With r²SCAN, we obtain for CuMg<sub>3</sub>La [P2<sub>1</sub>/m] an energy above hull of 51 meV/atom, a cohesive energy of 2.69 eV/atom, a states at Fermi level of 0.52 per eV per atom, an unenhanced Sommerfeld coefficient of 6.15 mJ/(mol K²) and a density of 3.88 g/cm³. With r²SCAN, we obtain for Ga<sub>4</sub>Pd<sub>4</sub>Mg<sub>3</sub> [Immm] an energy above hull of 78 meV/atom, a cohesive energy of 3.52 eV/atom, a states at Fermi level of 0.31 per eV per atom, an unenhanced Sommerfeld coefficient of 8.0 mJ/(mol K²) and a density of 7.02 g/cm³. In the lab, CrPdO2 (R-3m) shows a Sommerfeld coefficient of 1.4 mJ/(mol K²) (in the antiferromagnetic state, from 0.35 to 4 K, by heat capacity, on a polycrystal). With r2SCAN+U, we obtain for delafossite CrPdO<sub>2</sub> an energy above hull of 0.0 meV/atom, a states at Fermi level of 0.13 per eV per atom, an unenhanced Sommerfeld coefficient of 1.20 mJ/(mol K²) and a density of 7.04 g/cm³. With r²SCAN, we obtain for Bi<sub>2</sub>PtTi<sub>4</sub> [I4/mcm] an energy above hull of 7 meV/atom, a cohesive energy of 4.62 eV/atom, a states at Fermi level of 0.54 per eV per atom, an unenhanced Sommerfeld coefficient of 8.96 mJ/(mol K²), a density of 9.25 g/cm³ and a formation energy with spin-orbit coupling of -0.456 eV/atom. With r²SCAN, we obtain for Pt<sub>2</sub>Pd<sub>3</sub>V [Cmmm] an energy above hull of 27 meV/atom, a cohesive energy of 5.02 eV/atom, a states at Fermi level of 1.01 per eV per atom, an unenhanced Sommerfeld coefficient of 14.22 mJ/(mol K²), a density of 14.26 g/cm³ and a formation energy with spin-orbit coupling of -0.288 eV/atom. Calculations on Ce<sub>3</sub>ON<sub>2</sub> [Immm] with r²SCAN yield an energy above hull of 0.0 meV/atom, a cohesive energy of 6.26 eV/atom, a states at Fermi level of 0.45 per eV per atom, an unenhanced Sommerfeld coefficient of 6.42 mJ/(mol K²) and a density of 7.91 g/cm³. With r²SCAN, we obtain for Zn<sub>2</sub>Zr<sub>4</sub>C [Fd-3m] an energy above hull of 50 meV/atom, a cohesive energy of 5.23 eV/atom, a states at Fermi level of 0.52 per eV per atom, an unenhanced Sommerfeld coefficient of 8.61 mJ/(mol K²) and a density of 6.82 g/cm³. With r²SCAN, we obtain for Cu<sub>2</sub>Mg<sub>3</sub>Sr [P6/mmm] an energy above hull of 60 meV/atom, a cohesive energy of 2.51 eV/atom, a states at Fermi level of 0.46 per eV per atom, an unenhanced Sommerfeld coefficient of 6.54 mJ/(mol K²) and a density of 3.64 g/cm³. With r²SCAN, we obtain for Mo<sub>2</sub>Ca<sub>2</sub>Si<sub>2</sub>C [C2/m] an energy above hull of 79 meV/atom, a cohesive energy of 4.97 eV/atom, a states at Fermi level of 0.43 per eV per atom, an unenhanced Sommerfeld coefficient of 7.14 mJ/(mol K²) and a density of 4.43 g/cm³. Calculations on PtRh<sub>3</sub>B<sub>2</sub> [Pm] with r²SCAN yield an energy above hull of 18 meV/atom, a cohesive energy of 6.06 eV/atom, a states at Fermi level of 0.61 per eV per atom, an unenhanced Sommerfeld coefficient of 8.58 mJ/(mol K²), a density of 11.96 g/cm³ and a formation energy with spin-orbit coupling of -0.318 eV/atom. With r²SCAN, we obtain for CoHf<sub>3</sub>C [Cmcm] an energy above hull of 71 meV/atom, a cohesive energy of 6.84 eV/atom, a states at Fermi level of 0.53 per eV per atom, an unenhanced Sommerfeld coefficient of 6.25 mJ/(mol K²), a density of 12.59 g/cm³ and a formation energy with spin-orbit coupling of -0.565 eV/atom. With r²SCAN, we obtain for Ca2Sn3 [P4/mbm] an energy above hull of 53 meV/atom, a cohesive energy of 3.37 eV/atom, a states at Fermi level of 0.42 per eV per atom, an unenhanced Sommerfeld coefficient of 4.95 mJ/(mol K²), a density of 4.96 g/cm³ and a formation energy with spin-orbit coupling of -0.577 eV/atom.